Simulation summary

Measurements on MgO (Fm-3m) find a volume of 9.33 Å³/atom (diffraction). With GGA-PBEsol, we obtain for magnesium oxide (MgO) a volume of 9 Å³/atom.
When Li (Im-3m) is measured, the plasma energy is 6.4 eV (Drude fit to optical data) and the plasma energy is 6.4 eV (by fitting optical data). With GGA-PBE, we obtain for hcp Li (space group P6_3/mmc, no. 194) an elastic constant C13 of 4.78 GPa, an elastic constant C33 of 32.31 GPa, an elastic constant C44 of 4.06 GPa, a Drude plasma energy (mean over directions) of 6.538 eV, a Drude plasma energy (in the basal plane) of 6.541 eV and a Drude plasma energy (along c) of 6.532 eV.
Calculations on LiCaNi3Ga (space group P63mc) with GGA-PBE yield a formation energy of -0.3 eV/atom.
Experiment gives HgS (cinnabar) a bulk modulus of 19.4 GPa (isothermal, powder XRD). With PET-OMAD-S (machine-learned potential), we obtain for wurtzite HgS (space group P63mc) a bulk modulus of 58 GPa.
Calculations on the (100) surface of orthorhombic zinc beryllium oxide (ZnBeO2) (space group Pna2_1, no. 33) with DD-RSH-CAM, with the vacuum from r²SCAN+rVV10 yield a surface ionisation energy by DD-RSH-CAM of 8.55 eV and a surface electron affinity by DD-RSH-CAM of 1.99 eV.
Calculations on trigonal potassium niobium tungsten oxide (K2Nb2WO9) (space group P3m1, no. 156) with HSE yield a calculated least direct gap of 3.72 eV and a calculated band gap with spin-orbit coupling of 3.44 eV.
With GGA-PBEsol, we obtain for Cr3Si-type V3Co (using the V3Ir cell parameters) a largest spin moment on one atom of 0.000 μB.
Calculations on hexagonal LiIS3 (space group P6_3, no. 173) with PBEsol+D3 yield a volume of 31 Å³/atom.